Simulation summary

Re3B (Cmcm) was studied in r²SCAN+D3 (remark: from a calculation that gave no moduli), where its elastic stiffness coefficient c11 equals 635 GPa, its elastic stiffness coefficient c12 equals 285 GPa, its elastic stiffness coefficient c13 equals 283 GPa, its elastic stiffness coefficient c33 equals 613 GPa, its elastic stiffness coefficient c44 equals -16.4 GPa and its elastic stiffness coefficient c66 equals 248 GPa.
Within DFT-PBEsol, hexagonal UReB3 (No. 194) (+2.4% axial strain in the [11-20] direction) is found to have an atomic volume of 11.3 Å^3/atom. Measurements on unstrained UReB3 (P63/mmc) find a volume of 11.40 Å³/atom (diffraction).
Within BEEF-vdW, gamma′-trinickel aluminide is found to have a magnetization M of 0.19 Bohr magnetons per atom. Measurements on it find a saturation moment per atom of 0.0575 μB (L12).
Within DFT-HSE06, tetragonal ordered Rb0.25K0.75H (No. 139) is found to have a calculated minimum direct energy gap of 4.14 eV and a calculated band gap including spin-orbit coupling of 4.14 eV.